We ran r²SCAN+rVV10 on CdAs2 (I4122) and found that its calculated smallest direct gap is 1.14 eV.
We ran HSE06+D3 on CuSe3Br (Pmna, No. 53) and found that its calculated smallest direct gap is 1.90 eV, its density ρ is 5.42 g/cm^3 and its energy above the lowest-energy combination of other phases is -6 meV/atom.
When Na2NiCl4 (I41/amd, No. 141) (spins antiparallel between neighbouring (001) planes) is calculated with DFT-PBE, the largest single-site spin moment (m_max) is 1.456 Bohr magnetons.
We ran r²SCAN+U on CuVF8 (C2/m) (metal: Li, role: cathode) and found that its average potential for lithium uptake down to 1.5 V is 3.44 V, its Li storage capacity down to 1.5 V is 805 mAh/g and its relative volume change upon reaction with lithium down to 1.5 V is 7 %.
When SrPH (R3m) is calculated with DFT (r2SCAN), the average volume per atom is 20.9 Å³/atom.
When Cs3InP2 (Ibam) is calculated with r²SCAN+rVV10, the density ρ is 4.30 g/cm^3, the energy above the lowest-energy combination of other phases is -8 meV/atom and the atomisation energy per atom is 2.55 eV/atom.
We ran DFT (r2SCAN) on NiFeTe2 (P-3m1, No. 164) and found that its density ρ is 7.61 g/cm^3, its atomisation energy per atom is 3.47 eV/atom and its electronic density of states at the Fermi level N(EF) is 0.801 per eV per atom.
We ran DFT-PBEsol on Ti (P6/mmm) (at 12 GPa) and found that its dilatation ΔV/V is -8.274 %.
We ran DFT-PBEsol on the β-BaZn2As2(101) surface (11.7 Å slab) and found that its calculated bandgap energy is 0.34 eV. When bulk BaZn2As2 (tetragonal ThCr2Si2-type (beta), I4/mmm) is measured, the band gap is 0.23 eV (ceramic, four-probe dc conductivity).
We ran DFT-PBEsol on B1 titanium monocarbide and found that its bulk modulus is 266 GPa. In experiments on it, the bulk modulus is 241 GPa (single crystal, 298 K).
We ran hybrid DFT (HSE06) on TlCa2SbSe4 (Cmmm, No. 65) and found that its calculated smallest direct gap is 0.32 eV.
We ran DFT (r2SCAN) on LuSn2 (Cmcm) and found that its density ρ is 9.14 g/cm^3, its energy above the lowest-energy combination of other phases is -24 meV/atom, its atomisation energy per atom is 4.12 eV/atom and its electronic density of states at the Fermi level N(EF) is 0.37 per eV per atom.
We ran DFT-PBEsol on delta-titanium mononitride (pressurized to 2.5 GPa) (remark: without LO-TO splitting) and found that its top zone-centre optical mode is 546 cm-1.
We ran r²SCAN+U on Ba3Ti2Tc2O11 (P2/m, No. 10) and found that its average volume per atom is 12.6 Å³/atom.
When Rb2ScAgBr6 (Fm-3m, No. 225) ((111) plane strained biaxially by +1.5%) is calculated with optB88-vdW (remark: doubtful), the orientationally averaged effective hole mass (harmonic average) is 0.695 m_0.
When AcMnGe (I41md, No. 109) is calculated with DFT (r2SCAN), the maximum magnetic moment on an individual atom is 3.93 Bohr magnetons, the volume magnetization μ0M is 0.00 T and the energy by which FM order is favored over the best competing order is -10 meV per magnetic atom.